formula	space group	case	method	remark	highest-frequency Γ mode without LO–TO splitting [cm^-1]	measured
CIN	Pmmn	at 1.5 GPa	rVV10	without LO-TO splitting	2138	CIN (R3m) at ambient pressure: highest zone-centre phonon = 2172 cm⁻¹ (78 K, Raman)
Na2In2Se3Te	C2	-	DFT (PBEsol)	without LO-TO splitting	211	-
K2YO6I	Fm-3m	-	r2SCAN meta-GGA	without LO-TO splitting	797	-
HfAu4Al3	P4/mmm	-	DFT (PBEsol)	without LO-TO splitting	266	-
AuGaSSe	R3m	-	rVV10	without LO-TO splitting	276	-
Sc2CuAgSn2S6	Cm	-	r2SCAN meta-GGA	without LO-TO splitting	354	-
Nb6W	C2/m	-	PET-OMat-S (machine-learned potential)	without LO-TO splitting	210	-
C4H12Br2CuN20	P4nc	-	HSE06+D3(BJ)	without LO-TO splitting	3638	-
Fe2Pd3Cu	P4/mmm	-	DFT (PBEsol)	without LO-TO splitting	256	-
C5H7N11O6	P-1	at a pressure of 0.5 GPa	rVV10	without LO-TO splitting	3401	-
Ca4Se3Te	I4/mmm	-	r2SCAN meta-GGA	without LO-TO splitting	230	-
BaAg2SiSe4	I-42m	+1.5% biaxial strain in (001), no Poisson relaxation	DFT (PBEsol)	without LO-TO splitting	393	-
Cu4Zr2Se3S3	Cm	(001) in-plane biaxial strain of -3%	PET-MAD-S 1.6 (machine-learned potential)	without LO-TO splitting	359	-
Cs2AgCl7	I4/mmm	-	DFT (PBEsol)	without LO-TO splitting	352	-
ScRhPd2	P4/mmm	-	SevenNet-0 (machine-learned potential)	without LO-TO splitting	172	-
SnGe2N4	Imma	(010) in-plane biaxial strain of +0.5%	DFT (PBEsol)	without LO-TO splitting	764	-
Cs2Rb2BeAsP	R3m	+2.25% biaxial strain in (0001), no Poisson relaxation	r2SCAN meta-GGA	without LO-TO splitting	816	-
Li2PbGeSe4	I-42m	-	rev-vdW-DF2	without LO-TO splitting	351	-
Li2Pb2PSb	R3m	-	AM05	without LO-TO splitting	265	-
CsIF	I4/mmm	-	PBEsol+D3	without LO-TO splitting	261	-
FeAuF6	R-3	(10-10) in-plane biaxial strain of -1.6%	r2SCAN meta-GGA	without LO-TO splitting	516	-
aluminum monoselenide	P63mc	-	r2SCAN+rVV10	without LO-TO splitting	461	-
Ta3ZnN	Cmcm	-	DFT (PBEsol)	without LO-TO splitting	638	-
KLaSe2	R-3m	-	PET-OMat-S (machine-learned potential)	without LO-TO splitting	163	-